In the lab, AlH3 (R-3c) shows an optical gap of 3.72 eV (powder, UV-vis diffuse reflectance absorption edge). According to PBE+D3(BJ), AlH3 (space group R-3c, #167) has a calculated E_gap of 2.4 eV.
Measurements on Na2MoO4 (Fd-3m) find a formation enthalpy of -1469 kJ/mol (298 K, Barin's thermochemical tables). According to r²SCAN+rVV10, Na2MoO4 (space group Fd-3m, #227) has a formation energy from the elements of -2.3 eV per atom.
According to PBE+D3(BJ), an isolated sheet of gamma-InSe (space group R3m, #160) (1 layer) has an energy of cleavage of 0.3 J m-2.
According to revPBE, HfSiC2 (space group P3m1, #156) (+0.8% biaxial strain in the (0001) plane) has a volume of 14 A^3/atom.
At the r²SCAN+rVV10, under hydrostatic pressure level, CsSi2O3N (space group Imma, #74) shows a bulk modulus B under hydrostatic conditions of 52 GPa.
Measurements on unstrained Os (P63/mmc) find a resistivity of 9.09 μΩ cm (273 K, electrical conductivity) and an electron–phonon coupling constant of 0.4. Measurements on unstrained Os (hcp, P63/mmc) find a resistivity of 9.5 μΩ cm (273 K). According to PBEsol, hexagonal close-packed Os (+0.8% biaxial strain in the (0001) plane) has a basal-plane resistivity due to electron-phonon scattering at 300 K of 8.813 μΩ cm, a phonon resistivity ρph parallel to c at T = 300 K of 5.511 μΩ cm, an electron-phonon coupling constant λ of 0.425 and an electron mean free path λ (300 K) of 8.272 nm.
According to r²SCAN, FeOsB4 (space group Pmn21) has a calculated density of 9.87 g/cc, an E_hull (compound itself excluded from the hull) of 120 meV/atom and a crystal binding energy relative to isolated atoms of 6.34 eV per atom.
In experiments on unstrained MgCO3 (R-3c), a = 4.632, c = 14.991 Å and the density is 3.04 g/cm³ (298 K). At the PBEsol level, magnesite (MgCO3) (+1% biaxial strain in the (0001) plane) shows a unit-cell parameter a of 4.695 Å, a unit-cell edge length c of 14.77 Å, a calculated density of 2.980 g/cc, a nearest-neighbor distance averaged over all atoms of 1.458 Å, a min. C–1NN distance of 1.294 Å and a longest C–X distance (X = first-shell neighbor) of 1.294 Å.
At the MS2 level, LiScAl6 (space group Fm-3m) (remark: doubtful: it includes the strain energy of another functional's geometry) shows a mixing enthalpy with respect to Pm-3m ScAl3 and Pm-3m LiAl3 of 2.435 meV/atom.
According to r²SCAN+rVV10, TaSiAs (space group P4/nmm, #129) has a majority-minus-minority spin polarisation of the current of 0.0 %.
At the an independent-particle absorption spectrum (r²SCAN+rVV10, shifted to HSE06's gap) level, PdIBr (space group P21/c, #14) shows an optical absorption edge taken at α = 1 μm⁻¹ of 1.81 eV, a high-frequency dielectric constant ε∞ in the independent-particle approximation of 10.53, a polarization-dependent absorption edge shift of 0.12 eV and a calculated energy of the absorption threshold above the fundamental gap of 0.07 eV.
According to HSE06, Si7AsH7 (space group P1, #1) has a calculated Eg^dir of 2.69 eV.